Computed values

compound & space group & functional & remark & energy of formation [eV per atom] & experiment \\
\hline
Nb$_{2}$MoS$_{2}$Se$_{4}$ & P3m1, no. 156 & MS-PBEl & doubtful: it includes the strain energy of another functional's geometry & -0.75 & - \\
RbCu$_{6}$As$_{2}$ & I4/mmm, no. 139 & r²SCAN & - & -0.10 & - \\
lithium cuprate (Li$_{2}$CuO$_{2}$) & Immm, no. 71 & r²SCAN & - & -1.55 & formation enthalpy -780.6 kJ/mol (powder, 298 K, HCl solution calorimetry at room temperature) \\
ScZr$_{4}$Ti & C2/c, no. 15 & r²SCAN & - & 0.08 & - \\